formula, space group, system, experiment, functional, remark, result
La₆AlSi₂, "Immm, #71", -, -, r2SCAN meta-GGA, -, imaginary part of the interband dielectric function at 0.5 eV 63; imaginary part of the interband dielectric function at 0.75 eV 45; imaginary part of the interband dielectric function at 1 eV 38; imaginary part of the interband dielectric function at 1.25 eV 36; imaginary part of the interband dielectric function at 1.5 eV 27; imaginary part of the interband dielectric function at 2 eV 21
PaHS₂, "R3m, #160", -, -, r²SCAN+rVV10, -, electron effective mass in the ab plane 3.5 mₑ
Ti₂NbAl₂, "C2/m, #12", -, -, r2SCAN meta-GGA, -, magnetic moment per atom 0.10 μB/atom
LaRh2GeSb, P4/nmm, -, -, r2SCAN meta-GGA, -, Fermi-level DOS projected onto Sb 5p orbitals (per eV per Sb atom) 0.38
CdSn₂S₃, "Imm2, #44", "neutral point defect Cdᵢ, 30-atom supercell, referenced to the pure elements", -, MS-PBEl, doubtful: it includes the strain energy of another functional's geometry, defect formation energy 1.27 eV
hexagonal perovskite Ba₅Nb₄O₁₅, -, geometry optimized with r2SCAN, "band gap 3.78 eV (powder, diffuse reflectance)", LC-ωPBE, -, computed energy band gap 9.50 eV
columbite-type zinc metavanadate, -, vanadium on the zinc site, -, r²SCAN with HSE06 band edges, further charges may be stable, "zero-phonon line for hole capture in charge state +2 1.96 eV; Franck-Condon shift d_FC for capture of a hole by a center of charge +2 0.73 eV; ⟨ħω⟩ (h⁺ capture, initial q = +2) 77 meV; Huang–Rhys factor (lower bound) for hole capture in the +2 charge state 9.4; classical energy barrier for hole capture by multiphonon emission at charge +2 0.52 eV; luminescence band maximum for radiative capture of a hole by the defect with charge +2 1.23 eV"
Y2Th, R-3m, -, -, r2SCAN meta-GGA, -, density of states at the Fermi level with spin-orbit coupling 1.16 per eV per atom
LaFe2B2, I4/mmm, -, -, r2SCAN meta-GGA, -, volume scaling exponent of the magnetic moment 0.82; bulk modulus −V(∂P/∂V) 129 GPa
VPdPt6, P4/mmm, -, -, r2SCAN meta-GGA, -, V-projected spin moment magnitude from a calculation with spin-orbit coupling 1.24 μ_B
Sr2LaBiO6, P21/c, -, -, r2SCAN meta-GGA, -, heat of formation -2.59 eV per atom
Tl₄Bi₃Sb, "P4̄3m, #215", -, -, r²SCAN+rVV10, -, density 8.26 g cm⁻³; ΔE vs. competing phases 218 meV atom⁻¹; atomisation energy per atom 2.29 eV per atom; DOS(E_F) 0.17 per eV per atom